According to r2SCAN, rhombohedral Mg3Ti2B2O4 (space group R-3m, No. 166) has a net magnetic moment μ of 0.00 μB per atom.
At the r2SCAN level, monoclinic BaBe2Cl6 (space group C2, No. 5) shows a ΔHf of -2.06 eV per atom.
At the PET-OMAD-S (machine-learned potential) level, SrSi2 (space group R-3m) shows an average volume per atom of 24.2 Å3/atom. In experiments on SrSi2 (P4332), the volume is 23.04 Å³/atom (diffraction).
At the r2SCAN+rVV10 level, CsBi2O3I (space group R3m) shows an average volume per atom of 29.3 Å3/atom.
At the PBEsol level, nitratine (NaNO3) (space group R-3c) shows a Hill shear modulus of 13.94 GPa, a Hill-averaged Young's modulus of 36.01 GPa, a stiffness matrix element C11 of 62.43 GPa, a stiffness matrix element C12 of 22.44 GPa, a stiffness matrix element C13 of 18.59 GPa and a stiffness matrix element C33 of 31.80 GPa. Measurements on it find a shear modulus of 12 GPa (nitratine, single crystal, 298 K, isotropic average), a C11 of 54.6 GPa (nitratine, single crystal, 298 K), a C12 of 18.9 GPa (nitratine, single crystal, 298 K), a C13 of 18 GPa (by ultrasonic pulse echo, on a single crystal) and a C33 of 37.4 GPa (soda niter, single crystal, 298 K).
At the r2SCAN level, TlMgP3O9 (space group P-6c2) shows a self-trapped hole (STH) binding energy of 0.74 eV and a STH level depth of 1.98 eV.
At the r2SCAN+rVV10 level, orthorhombic LiScZn4 (space group Pmmm, No. 47) shows an average volume per atom of 15.9 Å3/atom.
At the the Bethe-Salpeter equation (on r2SCAN's bands) level, Ba2MgH6 (space group P-3m1) shows a BSE binding energy of the lowest singlet exciton of 0.270 eV, an energy offset ΔE of the lowest optically bright exciton from the lowest singlet state of 48 meV, an energy difference ΔE between the first non-dark singlet state and the lowest singlet state of 48 meV, a total oscillator strength density of the lowest-lying bright exciton of 2.84 per nm³, a lowest bright exciton oscillator strength for optimally polarised light of 8.5 per nm³ and an exciton singlet–triplet splitting of 41.0 meV.
According to PBEsol, orthorhombic HfTaSi (space group Ima2, No. 46) has a bulk modulus B of 185 GPa.
At the r2SCAN+rVV10 level, zinc-blende lithium chloride shows a net magnetic moment μ of 0.00 μB per atom.
At the LDA level, tetragonal LiAgIn2Te4 (space group I-4, No. 82) shows a transverse wave speed cT in a polycrystalline solid of 1.533 km/s and a θD^el of 162.7 K.
According to r2SCAN, the (011) surface of La4Ru3Al5 (space group Amm2) has a γ_surf of 0.91 J/m2.
At the r2SCAN level, hexagonal RbHg(CO3)F (space group P-6, No. 174) shows an average volume per atom of 16.0 Å3/atom.
According to r2SCAN+rVV10, AgScSe2 (space group Pccn) has a ΔHf of -1.26 eV per atom.
According to WC, hexagonal VTa3N4 (space group P-6m2, No. 187) (remark: doubtful: it includes the strain energy of another functional's geometry) has a ΔHf of -1.56 eV per atom.
According to r2SCAN, tetragonal BaTi2OTe2 (space group P4/mmm, No. 123) has an average volume per atom of 23.5 Å3/atom.